Q: What does PET-OMat-S (machine-learned potential) give for gamma-WO₃ (uniaxial strain ε = -2% along [100])?
A: The atomic volume is 13.9 Å3/atom.
In experiments on unstrained WO3 (P21/c), the volume is 13.24 Å³/atom (diffraction).

Q: What does r²SCAN+rVV10 with HSE06 band edges give for orthorhombic Sr₂GaAlSe₅ [Cmc2₁, #36]?
A: The n-type doping limit below the CBM is 0.25 eV.

Task: estimate the r²SCAN+rVV10 result for UTe2Cl [Cmcm].
Answer: magnitude of the U spin magnetic moment with spin-orbit coupling 2.44 μ_B

Q: What does DFT (r2SCAN) give for monoclinic Ni₄GaGe₃ [Cm, #8]?
A: The Ni 3d electron count per atom (filled states) is 8.9, the normalized first moment of the occupied Ni 3d projected density of states about E_F is -2.31 eV, the Ga 4s electron count per atom (filled states) is 1.3, the normalized first moment of the occupied Ga 4s projected density of states about E_F is -7.03 eV, the Ga 4p electron count per atom (filled states) is 2.3 and the normalized first moment of the occupied Ga 4p projected density of states about E_F is -4.26 eV.

Task: estimate the DFT (r2SCAN) result for tetragonal CaAu₃Ge [P4/nmm, #129].
Answer: ε′(633 nm) -13 and absorptive part ε_2 of the complex permittivity for 633 nm light 16

Task: estimate the DFT (r2SCAN) result for Zr2Rh on AlGaN2(10-10).
Answer: specific interfacial energy -0.85 J/m^2

Q: What does r²SCAN+rVV10 give for orthorhombic HgCd₂S₃ [Cmc2₁, #36]?
A: The 44 component of the elastic stiffness tensor in Voigt notation is 12.9 GPa, the 55 component of the elastic stiffness tensor in Voigt notation is 12.7 GPa and the 66 component of the elastic stiffness tensor in Voigt notation is 14.0 GPa.

Task: estimate the DFT (PBEsol) result for trigonal Ti₂TaV₃C₄ [P3̄m1, #164].
Answer: atomic volume 11.4 Å3/atom

Q: What does HSE06 with spin–orbit coupling give for Cu2ZnSnTe2Se2 [C2]?
A: The conduction-band effective mass along the lightest axis is 0.11 m_0, the conduction-band effective mass along the heaviest axis is 0.14 m_0, the m*_DOS (electrons) is 0.10 m_0, the effective density of states at the conduction band edge at 300 K is 8.5e+17 per cm³, the effective mass of holes is 0.49 m_0 and the hole effective mass along the lightest direction is 0.33 m_0.

Task: estimate the DFT (r2SCAN) result for Li2GeSe3 [Cc].
Answer: hull distance 1 meV per atom, E_coh 3.34 eV/atom and volumetric mass density 3.78 g cm⁻³

Task: estimate the r²SCAN+U result for Ni5O8 [C2/m].
Answer: m*_DOS (electrons) 3.8 m_0, effective density of states at the conduction band edge at 300 K 1.9e+20 per cm³, energy offset of the next same-spin conduction band 0.29 eV, effective mass of holes 4.6 m_0, density-of-states mass m_d* for holes 6.2 m_0 and valence band effective density of states N_v at 300 K 3.8e+20 per cm³

Task: estimate the r²SCAN+U result for BiMgMn2O6 [R3].
Answer: DOS at E_F with SOC 0.21 per eV per atom